Reported measurements

SrFe2As2 (ThCr2Si2 type, I4/mmm, Z = 2, single crystal, 250 K, single-crystal x-ray diffraction) | experimental | volume of the conventional unit cell 190.1 Å³
MoH12C2S4N2 (Pnma, 84 atoms per cell, 170 K, diffraction) | experimental | volume of the conventional unit cell 1038 Å³
SiC (6H, P63mc, 12 atoms per cell, 297 K, Debye-Scherrer) | experimental | volume of the conventional unit cell 124.2 Å³
C6H5N (I-42m, Z = 8, 120 K, diffraction) | experimental | volume of the conventional unit cell 904.6 Å³